Calculated properties

Formula  Space group  Case  measured  Theory  Remark  Result
KAcSnSe3  P21/m, #11  -  -  r2SCAN+rVV10  -  atomic volume 35.0 A^3/atom
IrCu3  P4/nmm  -  -  r²SCAN  -  number of 5d electrons per iridium atom in filled states 7.9; Ir 5d-band center vs. EF (occupied states) -3.86 eV; number of 3d electrons per copper atom in filled states 9.8; Cu 3d-band center vs. EF (occupied states) -2.93 eV
Cr2Ti2O7  C2/m, #12  -  -  r2SCAN+U  -  G-modulus 58.8 GPa; modulus of elasticity 157 GPa; Poisson ratio (ν) 0.34; volumetric mass density 3.89 g/cc; modulus of hydrostatic compression 156 GPa; Ranganathan–Ostoja-Starzewski anisotropy index 1.0
ordered Zr2Sn0.75Ge0.25  P422, #89  -  -  r²SCAN  -  lowest zone-centre optic mode frequency (negative when imaginary) 83.75 1/cm
YFe2O5  Cmc21  -  -  r2SCAN+U  -  total magnetic moment per atom 0.00 μ_B/atom
BaY2ZnO5  Pnma, #62  electrons in the conduction band  -  HSE06+SOC  -  Seebeck coefficient (1e+18 cm⁻³ doping, 600 K) -631 μV/K; Seebeck coefficient (1e+19 cm⁻³ doping, 600 K) -434 μV/K; Seebeck coefficient (1e+20 cm⁻³ doping, 600 K) -243 μV/K; Seebeck coefficient (1e+21 cm⁻³ doping, 600 K) -75 μV/K
CuZn2GaTe4  I-42m, #121  (101) surface, terminated by a half layer of Cu over Te, from the bulk band edges  -  HSE  -  E_vac − E_VBM 5.29 eV
ordered Mg0.5Cd0.5Te  P-4m2, #115  electrons in the conduction band  -  HSE06+SOC  -  maximum PF/τ at 300 K 1.6 ×10¹⁰ W/(m K² s); maximum PF/τ at 600 K 5.0 ×10¹⁰ W/(m K² s); maximum PF/τ at 900 K 13 ×10¹⁰ W/(m K² s)
Na3LaEr2S6  C2/m, #12  -  -  HSE  4f levels left out  computed band gap Eg 3.34 eV
Rh2Ir9Pt  P4/mmm  -  -  r²SCAN  -  unscreened Drude plasma energy 8.95 eV; smallest eigenvalue of the unscreened plasma frequency tensor 8.67 eV; plasmonic quality factor −ε1/ε2 at 633 nm 0.73; solar absorptivity of the opaque material 19 %; light transmittance τv of a 10 nm layer 9 %; spectral width of the hyperbolic regime 0.00 eV
B19 VPt  -  at 600 K  -  r²SCAN  -  median heat-carrier speed in the most thermally conductive direction 2.1 km s⁻¹; median relaxation time τ of the heat carriers in the direction of maximum thermal conductivity 5.7 ps
ZnGa2GeN4  I-42m, #121  +1.5% biaxial strain in the (001) plane  unstrained ZnGa2GeN4 (alloy, P63mc): band gap = 3.02 eV  r²SCAN  -  computed minimum direct energy gap 1.915 eV